compound; space group; case; functional; remark; result; experiment
YW₃B₄; Pmm2; -; r2SCAN; -; "main component V_zz of the EFG tensor at Y 4.49 ×10²¹ V/m²; Y quadrupolar asymmetry parameter η_Q 0.66"; -
amorphous (HfO₂)₀.₆₃(ZrO₂)₀.₃₇; -; -; r²SCAN+rVV10; a learned potential made the glass; "phonon heat capacity C_v(500 K) in the harmonic approximation 0.375 J g⁻¹ K⁻¹; phonon heat capacity C_v(600 K) in the harmonic approximation 0.388 J g⁻¹ K⁻¹"; -
TiCrN; P4/nmm; -; PBEsol; without LO-TO splitting; highest phonon wavenumber at q = 0 (without LO–TO splitting) 641 cm-1; -
Ti₄Pd₃Al₂; C2/m; -; r2SCAN; -; "3d orbital population per Ti atom (occupied states) 2.9; titanium 3d band centre (filled states only, Fermi level at zero) -1.72 eV; 4d orbital population per Pd atom (occupied states) 9.2; palladium 4d band centre (filled states only, Fermi level at zero) -3.99 eV; 3p orbital population per Al atom (occupied states) 2.5; aluminum 3p band centre (filled states only, Fermi level at zero) -2.96 eV"; -
Ga5N2As3; Imm2; -; r2SCAN; -; "lattice constant a 3.678 Å; unit-cell edge length b 18.38 Å; cell parameter along the c axis 5.166 Å; calculated density 5.720 g/cm³; mean nearest-neighbor separation 2.122 Å"; -
Li₄CuCl₅; R3m; neutral missing Cl atom (site 4 of 5), 40-atom host supercell; BEEF-vdW; -; calculated energy of the lowest unoccupied state relative to the highest occupied state 0.457 eV; -
cadmium thiochromite thiospinel; -; -; BLYP; -; total magnetic moment per atom 0.86 μ_B/atom; saturation moment per atom 0.8286 μB (single crystal, 4.5 K, SQUID magnetometry at 1 T)
Al₂Sn₄O₁₁; P1̄; -; r²SCAN+D3(BJ); -; effective mass of electrons 0.31 m₀; -
CuSnP₂; I4̄2d; -; r2SCAN; -; maximum ρλ over the transport axes 15.4 ×10⁻¹⁶ Ω m²; -
hafnium zirconate; Pc; complex of Sc on the Hf site and Al on the Hf site, atomically ordered alloy; PBE0; the host may rearrange around Al_Hf–Sc_Hf(0); pair binding energy (isolated defects minus complex) for Al(Hf)[0] + Sc(Hf)[0] → (Al(Hf)-Sc(Hf))[0] 1.34 eV; -
AgCd₂InS₄; I4̄2m; Cd on the In site; r²SCAN+rVV10 with HSE06 band edges; -; "transition level ε(0/−1) measured from the VBM 0.12 eV; transition level ε(0/−1) measured down from the CBM 1.64 eV"; -
Li4MnO4; P-1; -; r²SCAN+U; -; total magnetic moment per atom 0.33 μ_B/atom; -
amorphous Te₃₃.₃₃O₆₆.₆₇ (at.%); -; interstitial Ag; HSE06; "this method missed its lab check; a learned potential made the glass; only 2 of 6 sites gave a value"; σ of the vertical level E − E_V over sites, q = +1 → 0 0.05 eV; -
Sr₂FeH₆; Fm3̄m; -; r2SCAN; -; incompressibility 55 GPa; -
AuBiOSe; P4/nmm; -; SevenNet-l3i5 (machine-learned potential); -; enthalpy of formation -0.47 eV per atom; -
Mg₄RhAu₂; R3̄m; -; r2SCAN; -; "main component V_zz of the EFG tensor at Rh -1.66 ×10²¹ V/m²; Rh quadrupolar asymmetry parameter η_Q 0.00"; -
Mn₂AlGe; I4mm; -; r2SCAN; doubtful: the cells may be in different spin or electronic states, so their differences needn't come from the stated change; volume per atom 13.3 Å³/atom; -
MoCrP; P6̄2m; -; r2SCAN; -; highest spin moment in any atom-centred sphere 2.10 μ_B; -
C₁₄H₁₅Cl₂HgN₃; P1̄; -; r²SCAN+rVV10; -; "2p orbital population per N atom (occupied states) 3.3; nitrogen 2p band centre (filled states only, valence band top at zero) -4.90 eV; 1s orbital population per H atom (occupied states) 0.7; hydrogen 1s band centre (filled states only, valence band top at zero) -6.17 eV; 5d orbital population per Hg atom (occupied states) 9.9; mercury 5d band centre (filled states only, valence band top at zero) -6.32 eV"; -
chalcopyrite magnesium silicon diphosphide; -; O on the P site, defect formation energy minimized over growth conditions; r²SCAN with HSE06 band edges; -; "energy of formation for net charge +1 with the electron chemical potential at the VBM 1.23 eV; energy of formation for net charge 0 with the electron chemical potential at the VBM 2.20 eV; energy of formation for net charge -1 with the electron chemical potential at the VBM 3.87 eV"; -
Rb₂CmF₆; P6̄2m; -; r2SCAN; -; "main component V_zz of the EFG tensor at Rb 6.04 ×10²¹ V/m²; Rb quadrupolar asymmetry parameter η_Q 0.38; Rb quadrupolar coupling magnitude 19.5 MHz; highest Rb NQR frequency 9.98 MHz"; -
MgHgSe₂; P4̄m2; Mg on the Hg site, defect formation energy minimized over growth conditions; r²SCAN+rVV10 with HSE06 band edges; -; "energy of formation for net charge +2 with the electron chemical potential at the VBM 0.48 eV; energy of formation for net charge 0 with the electron chemical potential at the VBM -0.05 eV"; -
URhGe₂; Immm; -; r2SCAN; -; calculated density 10.5 g/cm³; -
La₄AsSe₃; Cmmm; -; r²SCAN+rVV10; -; volume per atom 28.4 Å³/atom; -